DFT results

Al₄CuIr₂Ag in P4mm was studied in r²SCAN, where its volume per atom equals 14.0 A^3/atom.

Within r²SCAN, Pt₉Cr₂Hf in P4/mmm is found to have a volume per atom of 15.3 A^3/atom.

Within PBEsol, PtPd3Ni4 in I4/mmm (+3% biaxial strain in the (001) plane) is found to have a volume per atom of 12.8 A^3/atom.

Within r²SCAN, brookite (TiO₂) is found to have a volume per atom of 10.7 A^3/atom. Measurements on it find a volume of 10.72 Å³/atom (diffraction).

Hg₃BeTe₄ in P4̄m2 was studied in N12, where its volume per atom equals 31.7 A^3/atom.

Within HSE06, SnSc₃ in Pm3̄m is found to have a volume per atom of 23.1 A^3/atom.

Within r²SCAN, BeTi₄N₂ in Cmcm is found to have a volume per atom of 11.6 A^3/atom.

Within r2SCAN+rVV10, Ba7AgBi2O2 in I4/mmm is found to have a volume per atom of 34.8 A^3/atom.

Lu₂O₃ in R3̄c was studied in r²SCAN, where its volume per atom equals 13.6 A^3/atom. In the lab, Lu2O3 (I213) shows a volume of 13.94 Å³/atom (diffraction).

Ce2GaAl4Si in Amm2 was studied in HSE06, where its volume per atom equals 19.3 A^3/atom.

Ir₂RuFe in P4/mmm was studied in r²SCAN, where its volume per atom equals 13.5 A^3/atom.

Within r²SCAN, Ba2Au4ZnSn3 in P-4m2 is found to have a volume per atom of 25.4 A^3/atom.

Within r2SCAN+U, V₂PdNiO₈ in P3̄m1 is found to have a volume per atom of 12.4 A^3/atom.

Within PET-MAD-S 1.6 (machine-learned potential), Ti₂BaO₅ in Pnma is found to have a volume per atom of 13.8 A^3/atom. In experiments on Ti2BaO5 (C2), the volume is 12.70 Å³/atom (293 K, diffraction).

MgYLa₁₄ in Amm2 was studied in r²SCAN, where its volume per atom equals 36.2 A^3/atom.

NbZnF₆ in Cmmm was studied in r²SCAN, where its volume per atom equals 13.2 A^3/atom.

Within PBEsol, Rh₂RuZr₃ in P3̄m1 is found to have a volume per atom of 17.1 A^3/atom.

Cu₄AgS₄ in P3̄m1 was studied in PBEsol, where its volume per atom equals 16.4 A^3/atom.

Mn₂BiRbCl₈ in P1̄ was studied in r2SCAN+U+rVV10, where its volume per atom equals 28.3 A^3/atom.

Within r²SCAN, Al₃Pt₄PdY₂ in P4̄m2 is found to have a volume per atom of 18.3 A^3/atom.

Within SevenNet-l3i5 (machine-learned potential), InCdSbSe in R3m is found to have a volume per atom of 33.6 A^3/atom.

Within optB86b-vdW, rock-salt ScN in Fm3̄m is found to have a volume per atom of 11.3 A^3/atom. When it is measured, the volume is 10.94 Å³/atom (diffraction).

Within r²SCAN, Nb₂Mg₄O₉ in P6₃/m is found to have a volume per atom of 11.1 A^3/atom. In experiments on Nb2Mg4O9 (P-3c1), the volume is 10.79 Å³/atom (diffraction).

Within rev-vdW-DF2, Zr₃Te₄S₂ in P3m1 is found to have a volume per atom of 27.5 A^3/atom.